First-principles data

GGA-PBEsol predicts that MoCu2 (I4/mmm) has a calculated energy band gap of 0.00 eV.
r²SCAN gives Ag8SnSe6 (Pmn21) a calculated energy band gap of 0.37 eV. As measured, Ag8SnSe6 (Pmn21) has a band gap of 0.82 eV.
GGA-PBEsol predicts that Ca4PBiO (I4mm) has a calculated energy band gap of 1.00 eV.
r²SCAN gives ZrZn2Ge2 (Cmcm) a calculated energy band gap of 0.00 eV.
LDA gives In2Zn2O5 (P-3m1) a calculated energy band gap of 1.20 eV. Experimentally, In2Zn2O5 (phase not stated) has a band gap of 2.9 eV (3.6e+20 carriers per cm³).
MS2 predicts that CsLiSnF6 (P312) (lattice parameters set to CsLiTiF6 values) has a calculated energy band gap of 6.23 eV.
r2SCAN+rVV10 predicts that C9H6N2OS2 (P-1) has a calculated energy band gap of 1.92 eV.
HSE gives TeSe (C2) (remark: doubtful: the result may owe much to the strain of another method's geometry) a calculated energy band gap of 0.55 eV. Experimentally, Se0.5Te0.5 (alloy, P3121) has an optical gap of 0.75 eV (approximate, nominal composition, optical absorption).
HSE predicts that CdSnGeAsP (P1) has a calculated energy band gap of 0.06 eV.
HSE predicts that RbTl2MoF6 (P2_1/c) has a calculated energy band gap of 3.06 eV.
HSE predicts that Li3LaAs2 (P-3m1) has a calculated energy band gap of 0.86 eV.
HSE predicts that Nb4SbS8 (P63/mmc) has a calculated energy band gap of 0.00 eV.
HSE predicts that Sn2O3 (P2_1/c) ((001) in-plane biaxial strain of -1.5%) has a calculated energy band gap of 2.12 eV.
r2SCAN+SOC gives a (001) slab of IrRh2 (I4_1/amd) (11.4 Å thick) a calculated energy band gap of 0.00 eV.
B3LYP gives Sr3MoS6 (P2_1/c) a calculated energy band gap of 1.09 eV.
MN12-SX predicts that Al2Ru (P4/mmm) has a calculated energy band gap of 0.00 eV. Experiment gives Al2Ru (Fddd) a band gap of 0.3 eV (polycrystal, 95% dense, Arrhenius fit of resistivity above 500 K).
HSE06+D3 predicts that stannite-type Cu2CdSnTe4 has a calculated energy band gap of 0.86 eV.
DD-r2SCANH gives Rb6OTe2 (Fm-3m) a calculated energy band gap of 3.08 eV.
G0W0 with spin-orbit coupling gives BeTe (P6_3mc) a calculated energy band gap of 3.07 eV. Measurements on BeTe (zincblende, F-43m) find a band gap of 2.7 eV.
HSE predicts that Pb5MgTe3Se3 (P4/mmm) has a calculated energy band gap of 0.56 eV.
HSE gives PbAs4Se7 (P-3m1) a calculated energy band gap of 0.72 eV.
HSE predicts that Sc4COS2 (P2/m) has a calculated energy band gap of 0.00 eV.
GGA-PBEsol gives TaPd5Te (P4/mmm) a calculated energy band gap of 0.00 eV.
r²SCAN predicts that Fe4Al5 (P4/m) has a calculated energy band gap of 0.00 eV.
r2SCAN50 gives γ-Ge3N4 a calculated energy band gap of 6.39 eV.
HSE predicts that Cs7(CN)Br6 (R3) has a calculated energy band gap of 5.81 eV.
HSE gives B3As2Sb (P3m1) a calculated energy band gap of 1.31 eV.
HSE gives BiRh2Te3 (P-3m1) a calculated energy band gap of 0.00 eV.
HSE gives Pd3SnO6 (Cmmm) a calculated energy band gap of 0.00 eV.
HSE gives Mg5CdO6 (C2/m) a calculated energy band gap of 4.55 eV.
HSEsol predicts that YPdGa6 (P4/mmm) has a calculated energy band gap of 0.00 eV.
r²SCAN predicts that Ca7PbNb8F48 (R3m) has a calculated energy band gap of 0.71 eV.